Calculated properties

Task: estimate the r²SCAN+D3(BJ) result for HfSSe [P3m1] (at 4 GPa).
Answer: lowest optical phonon at the zone centre (negative if imaginary) 23.07 cm⁻¹

Task: estimate the GGA-PBEsol result for intermetallic UPd₂Pb₂ [I4/mmm].
Answer: net moment 0.00 μB per atom

Q: What does r²SCAN+U give for BaNd₂CoO₅ (barium neodymium cobalt oxide) [Immm]?
A: The electrons per atom (filled shells, Ba 5p) is 5.9, the band centre from the valence band top (filled shells, Ba 5p) is -12.35 eV, the electrons per atom (filled shells, Nd 5d) is 1.3, the band centre from the valence band top (filled shells, Nd 5d) is -3.12 eV, the electrons per atom (filled shells, Co 3d) is 7.2 and the band centre from the valence band top (filled shells, Co 3d) is -2.86 eV.

Q: What does SevenNet-0 (machine-learned potential) give for SiO₂ [R32]?
A: The volume is 16.4 Å³ per atom.
In the lab, SiO2 (P3221) shows a volume of 12.56 Å³/atom (diffraction).

Task: estimate the r²SCAN result for FeZnSb₂ (iron zinc antimonide) [P3̄m1].
Answer: elastic constant (C11) 107 GPa, elastic constant (C12) 54.1 GPa, elastic constant (C13) 36.4 GPa, elastic constant (C33) 124 GPa, elastic constant (C44) 34.1 GPa and elastic constant (C14) -3.3 GPa

Task: estimate the vdW-DF-cx result for LiGe₆(BF₄)N₆F₆ [P2₁].
Answer: net moment 0.00 μB per atom

Task: estimate the r²SCAN result for intermetallic Nb₂IrCo₃ [R3̄m].
Answer: lowest optical phonon at the zone centre (negative if imaginary) -94.36 cm⁻¹

Task: estimate the r²SCAN+D4 result for CuPS₃ [P4₂/mnm] (remark: without LO-TO splitting).
Answer: top optical phonon 575 cm⁻¹

Q: What does r²SCAN+SOC give for Ga₂Te₂S [Imm2]?
A: The undoped Seebeck coefficient with scattering by density of states (900 K) is -531 μV/K.

Q: What does GGA-PBEsol give for intermetallic CoNi₃Mn₂ [P2/m] (remark: not the ground state)?
A: The mean distance from the Mn site to its 11 nearest neighbours is 2.475 Å.

Q: What does r²SCAN+rVV10 give for TiSi₂(010) [Cmcm]/hexagonal C(0001)?
A: The work of separation is 0.805 J/m², the shortest distance across is 2.36 Å and the contact potential is -0.335 eV.

Task: estimate the r²SCAN+rVV10 result for C11H12Cl2 [P-1].
Answer: elastic constant (C11) 19.9 GPa, elastic constant (C12) 5.5 GPa, elastic constant (C13) 3.7 GPa, elastic constant (C22) 14.8 GPa, elastic constant (C23) 7.8 GPa and elastic constant (C33) 19.8 GPa

Q: What does r²SCAN+U give for Ba₃MnTi₂O₉ (barium manganese titanium oxide) [P6₃mc]?
A: The electron mass (in the ab plane) is 11 m_e and the electron mass (along c) is 46 m_e.

Task: estimate the r²SCAN with HSE06's shift result for a-Ge₈As₂₈Se₅₉S₅ (at.%) (remark: a learned potential made the glass; this method failed a lab check: Tauc gap, between like materials).
Answer: computed Tauc gap 1.649 eV

Q: What does GGA-PBEsol give for CaAgP (calcium silver phosphide) [P6₃/mmc]?
A: The lowest optical phonon at the zone centre (negative if imaginary) is 23.82 cm⁻¹, the mean lattice thermal conductivity at 300 K is 2.373 W/(m K), the lattice thermal conductivity across the c axis at 300 K is 2.551 W/(m K), the lattice thermal conductivity along the c axis at 300 K is 2.016 W/(m K) and the mean lattice thermal conductivity at 300 K with a single isotope of each element is 2.384 W/(m K).

Task: estimate the r²SCAN+rVV10 result for hexagonal Ge₂Sb₂Te₅ [P3̄m1].
Answer: interband ε2 (0.5 eV) 23, interband ε2 (0.75 eV) 26, interband ε2 (1 eV) 36, interband ε2 (1.25 eV) 53, interband ε2 (1.5 eV) 54 and interband ε2 (2 eV) 50